Simulation summary

LDA gives Li2Se3Sn2 (C2/m) a volume per atom of 22.3 Å3/atom.

r²SCAN gives Cu22NaPt3 (P4/nmm) a volume per atom of 13.0 Å3/atom.

r²SCAN predicts that MoRu2Ni (P-6m2) (at 3 GPa) has a volume per atom of 13.3 Å3/atom.

r²SCAN predicts that post-aragonite calcium carbonate has a volume per atom of 10.6 Å3/atom. When CaCO3 (R-3c) is measured, the volume is 12.26 Å³/atom (diffraction).